Computed values

formula, space group, system, functional, remark, result, measured
monoclinic PtTaNbS4Se2, #8, -, HSEsol, -, N(E) within ~0.4 eV of E_F 0.114 states/eV per atom, -
P-3m1 ZrTe2(0001) on Fm-3m SnF3(111), -, -, r2SCAN+rVV10, this method failed a lab check: work of separation, work of separation 0.18 J/m², -
tetragonal MgCu5In2, #123, -, r²SCAN, -, shear modulus 35.9 GPa; Young's modulus E 96.8 GPa; Poisson ratio 0.35; crystal density 8.05 g/cm³; modulus of hydrostatic compression 106 GPa; A_U 5.6, -
hexagonal LaRh6AlGe3, #187, -, "r2SCAN, from the Fermi surface", -, average plasma frequency 3.05 eV, -
KNaGdNbO5, P4/nmm, -, r²SCAN, -, shear modulus 42 GPa; Young's modulus E 108 GPa, -
MnMo2S4, C2/m, -, r²SCAN, -, E(VB) − E(VB−1) in the spin channel of the valence-band maximum 0.01 eV, -
Ba2WN3, P-1, at 600 K, r²SCAN, -, force from third-order IFCs as % of that from second-order IFCs at classical thermal displacements 22; four-phonon scattering as a percentage of all scattering of heat-carrying phonons 13; Wigner coherence term as a percentage of total κ_L 19, -
Sr2ScGaO5, Ima2, temperature: 300, HSE, -, "κ_L along the highest-κ_L direction (HSE06, 300 K) 3.00 W/m·K; κ_L,avg (300 K, isotopically pure, BTE, HSE06) 2.88 W/m·K; fractional four-phonon scattering rate Γ_4/Γ_tot of heat-carrying phonons at 300 K from the HSE06 Boltzmann transport equation (BTE) 13.9 %; phonon mean free path at which the normalized cumulative κ_L reaches 0.5 (BTE with HSE06, T = 300 K) 24.8 nm; aa component of the lattice thermal conductivity tensor at 300 K (phonon Boltzmann equation, DFT-HSE06) 2.76 W/m·K; lattice thermal conductivity along the b axis at 300 K from the Boltzmann transport equation with HSE06 2.88 W/m·K", -
tetragonal Mg5Te4S, #119, -, r2SCAN and r2SCAN+rVV10, -, high-frequency dielectric constant 4.83; ionic dielectric constant ε_ion 2.42; refractive index (RI) 2.20; birefringence δ 0.015; reflectance R (hν < E_g) 0.140; electronic polarizability 41.3 Å³ per formula unit, -
RhPd14Cu, Amm2, -, r2SCAN with spin–orbit coupling, -, Cu orbital moment for magnetization along the b axis 0.006 μ_B, -
PaUTi2O8, P1, -, r2SCAN+U, -, E_hull 29 meV atom⁻¹; crystal density 7.92 g/cm³, -
tetragonal ThRhAs, #129, -, GGA-PBEsol, -, volume 21.9 A^3/atom, -
K2Ca2Si2O7, P-31m, -, HSE, -, calculated bandgap 6.61 eV, -
tetragonal BaRhPdSb2, #129, -, r²SCAN, -, bare intraband plasma frequency ħω_p 4.05 eV; lowest unscreened intraband plasma energy over electric-field directions 1.17 eV; lowest plasmon energy 12.32 eV; localized surface plasmon resonance quality factor −ε_1/ε_2 at 633 nm 0.28; solar absorptance of an opaque sample 45 %; T_lum (film thickness 10 nm) 45 %, -
trigonal GaVO4 (gallium vanadate), #152, -, HSE, -, volume 16.7 A^3/atom, -
monoclinic Cs3La2NpS6, #12, -, r2SCAN+rVV10 shifted to the HSE06 gap, -, calculated offset of the absorption onset above the band gap 0.08 eV; lowest photon energy with direct absorption coefficient α_dir ≥ 10 μm⁻¹ 3.98 eV; coefficient of direct absorption for 589 nm light 2.4 per μm; ideal solar cell efficiency for a 0.5 μm thick absorber with direct absorption only 21.1 %, -
monoclinic NH4Co(HCO2)Cl2, #15, -, r2SCAN+U+rVV10, -, pressure derivative of the band gap -47.5 meV/GPa; calculated dE_g/d ln V 0.97 eV; calculated a_V (lowest direct gap) 1.08 eV; volume scaling exponent of the magnetic moment 0.01; modulus of hydrostatic compression 20.4 GPa, -
triclinic C24H30N6O6S2, #2, -, r2SCAN+rVV10, -, calculated bandgap 2.26 eV, -
hexagonal C40 titanium disilicide, -, -1% biaxial strain in the (10-10) plane, GGA-PBEsol, -, volume 13.6 A^3/atom, unstrained TiSi2 (Fddd): volume = 14.14 Å³/atom (diffraction)
"film of MgCu2-type NdPt2(111) on cubic LaPt2(111), fit 2", -, -, r2SCAN+rVV10, -, work of separation 3.73 J/m²; d_min (film–substrate) 2.74 Å; contact potential difference (CPD) 1.62 eV, -
Ti2Y2O7 on a Ge7Sn substrate, -, -, dielectric-dependent PBE0, a learned potential made the glass; this method failed its lab check, calculated electronic band gap of the insulating layer 5.221 eV, -
monoclinic FrNb3O8, #11, -, HSE, -, E_f -2.65 eV per atom, -
MgIn8, I4/mmm, -, r²SCAN, -, PDOS(E_F) of indium 5s orbitals per eV per atom of In 0.12; PDOS(E_F) of indium 5p orbitals per eV per atom of In 0.24, -
orthorhombic HfMo3, #71, -, r²SCAN, -, unscreened plasma frequency 5.97 eV; RMS Fermi velocity 6.22 ×10⁵ m/s; resistivity–mean free path product (ρλ) 9.43 ×10⁻¹⁶ Ω m²; minimum plasma frequency 5.10 eV; largest intraband plasma frequency 6.50 eV; best-axis ρλ 8.05 ×10⁻¹⁶ Ω m², -